Simulation summary

r²SCAN+rVV10 gives BiSe2 in P1 an electron effective mass at 3° from the a axis of 0.18 mₑ, a m_e* at 17° from the (010) plane normal of 0.32 mₑ and a m_e* at 16° from c of 0.73 mₑ.
rVV10 gives NiCO₃ (nickel carbonate) in #167 a site-resolved spin magnetic moment of Ni of 1.55 Bohr magnetons. Experiment gives NiCO3 (R-3c) an ordered moment of 1.9 μB (for Ni, at 4.5 K, by neutron diffraction, on a powder).